First-principles data

- IrSc2Y [No. 63]: r²SCAN net spin moment with SOC 0.86 μB per formula unit
- Tl2VF4 [No. 139], +2.4% biaxial strain in the (001) plane, other dimensions held: PET-OMat-S (machine-learned potential) lowest zone-centre optic mode frequency (negative when imaginary) 15.10 cm^-1
- hexagonal cadmium selenide, -2.4% uniaxial strain along [1-100]: HSE atomic volume 28.8 Å³ per atom [experimental value: unstrained CdSe (P63mc): volume = 28.05 Å³/atom (diffraction)]
- IrCu2AgCl8 [No. 2]: r²SCAN+U ⟨V_Bader⟩(Ag) 18.6 Å³, ⟨V_Bader⟩(Cu) 13.8 Å³, ⟨V_Bader⟩(Ir) 14.2 Å³, ⟨V_Bader⟩(Cl) 26.4 Å³
- Cu3BaO4 [No. 65], at 600 K: r²SCAN median group speed of heat-carrying modes in the direction of poorest heat conduction 1.8 km s⁻¹, median heat-carrier lifetime in the least thermally conductive direction 4.5 ps
- junction between InAlAs (In content 75%) and InGaSb (In content 18.75%), coherently strained to (110)-oriented In0.75Al0.25As: HSE06 + SOC CBO (In0.1875Ga0.8125Sb relative to In0.75Al0.25As) 0.504 eV, VBO (In0.75Al0.25As relative to In0.1875Ga0.8125Sb) -0.969 eV, calculated energy gap of In0.75Al0.25As 0.848 eV, calculated energy gap of In0.1875Ga0.8125Sb 0.382 eV
- BiAgNa2Br6 [No. 146]: r²SCAN+rVV10 hull distance 15 meV per atom, E_coh per atom 2.81 eV/atom, crystal density 4.69 g/cc, heat of formation with spin-orbit effects included -1.083 eV/atom
- KMnVS3 [Cmcm]: r²SCAN (remark: With all its spins parallel, the crystal lies 169 meV per spin above this order in r2SCAN, which is far more than in the model. So its spins don't follow the model, and none of these values can be relied on) Θ_CW -597 K
- GaZnNi2 [No. 123]: r²SCAN 3d-projected local density of states at the Fermi level per eV per nickel atom 0.90, 3d-projected local density of states at the Fermi level per eV per zinc atom 0.012, 4s-projected local density of states at the Fermi level per eV per gallium atom 0.050, 4p-projected local density of states at the Fermi level per eV per gallium atom 0.45
- IrMnSi2 [No. 12]: HSE atomic volume 11.7 Å³ per atom
- ordered YNi2Ge1.5Si0.5 [No. 115], Au substitutional on Ni (site 2 of 3), 1 in 16: r²SCAN energy of substitution 0.45 eV
- Sr2LaGaO5 [Fmmm]: an estimate of Ce³⁺'s light (r²SCAN+U ΔSCF and a learned potential's force constants) estimated ΔE_Stokes(Ce³⁺) 0.52 eV, est. emission FWHM per band (Ce³⁺ doublet, 300 K) 292 meV
- CuPt-ordered Ga0.5Al0.5As [No. 160], at 1.5 GPa: HSE calculated energy band gap 1.87 eV
- rubidium dichromate [No. 15]: r²SCAN hole Fröhlich coupling constant 22.2, effective LO phonon energy ħω_LO 24 meV
- Mn3CoAl4 [P4/mmm], (100) surface, ending in 4 Al over Mn3Co: r²SCAN workfunction 3.68 eV
- Os2Fr3O8 [No. 166]: r²SCAN DOS(E_F) (with SOC) 0.66 per eV per atom